Computed values

GGA-PBE predicts that Ti₃TaNb₆ (P4mm) has an elastic shear modulus of 17 GPa and a Young's modulus of 48 GPa. HSE predicts that RbCaRhH₆ (F4̄3m) has a computed band gap E_g of 4.18 eV. GGA-PBE gives tetragonal perovskite strontium hafnate (+0.75% [100] uniaxial strain) a frequency of the lowest Γ-point optical mode (negative values denote imaginary frequencies) of -82.45 cm^-1, a ⟨ε_∞⟩ of 4.368 and a long-wavelength refractive index n_∞ averaged over polarisation directions of 2.090. r²SCAN gives CsBrF (I4/mmm) a high-frequency dielectric constant of 2.77, a lowest Γ-point optical vibrational wavenumber of 32 cm^-1, a maximum zone-center phonon frequency with LO-TO splitting of 280 cm^-1, a frequency of the softest polar mode of 63 cm^-1 and a static birefringence of 1.89. GGA-PBE predicts that ScTiSi (P4/nmm) has a computed band gap E_g of 0.00 eV. r2SCAN+U+rVV10 gives MoCl3 (P63/mcm) a largest local moment of 2.09 μB, a magnetization of 0.00 T and a min(E_non-FM) − E_FM of -144 meV per magnetic atom. PET-OMAD-S (machine-learned potential) predicts that hcp technetium has a mean atomic volume of 14.0 Å³/atom. In the lab, it shows a volume of 14.30 Å³/atom (diffraction). r2SCAN+rVV10 predicts that PdCl3 (R-3c) has an E_f of -0.60 eV atom⁻¹. r2SCAN+rVV10 predicts that the (001) surface of calcium peroxide (CaO₂) (I4/mmm) has an E_vac − E_VBM of 5.67 eV. r²SCAN gives Ta2VRe (Fm-3m) (no spin) an E_f of -0.30 eV atom⁻¹. r2SCAN+U predicts that VBr3 (P-1) has an E_f of -1.05 eV atom⁻¹. Measurements on VBr3 (R-3) find a formation enthalpy of -107 kcal/mol (298 K). vdW-DF-C09 gives NaNCO (R3m) a conduction-band effective mass of 0.61 m_0. GFN1-xTB (tight binding) gives a neutral Si-on-C antisite in Ge2SiC (P-4m2) (32-atom cell) an average DOS within approximately ±0.4 eV of the Fermi level of 0.144 states/eV per atom. HSE gives cesium tetrachloromercurate (Cs₂HgCl₄) (P2₁/c) a computed E_g (direct) of 4.35 eV. HSE (33% exact exchange) predicts that a crystal of CuGaSe₂ with lithium doping of 10^18.5 per cm³, thermally annealed at 350 °C following 370 °C growth at anion share 1 and copper share 0.76 under hydrogen at 10^−2 bar has an acceptor depth of 0.0408 eV. GGA-PBEsol predicts that In2Al4AsP5 (P3m1) has a hole eff. mass (directional harmonic avg.) of 0.330 m_0 and a mixing energy relative to InAl₂As₃ and InAl₂P₃ in the P3m1 structure of 5.379 meV per atom.